When MnFe₄Co₂ (space group #42) is calculated with MACE-MPA-0 (machine-learned potential), the wavenumber of the lowest-lying optical phonon at the Brillouin zone centre (negative if imaginary) is 52.04 cm⁻¹.
In experiments on KIO3 (P1), the volume is 17.76 Å³/atom (diffraction). We ran r2SCAN on KIO₃ (space group #8) and found that its average volume per atom is 18 A^3/atom.
When β-LiAl is calculated with PBE, the DOS near EF (about ±0.2 eV) is 0.176 states/eV per atom and the average electron speed at the Fermi level is 5.498 10⁵ m/s.
We ran HSE06 on Ba₃Mg₆Bi₅Sb (space group #62) and found that its formation energy from the elements is -0.8 eV atom⁻¹.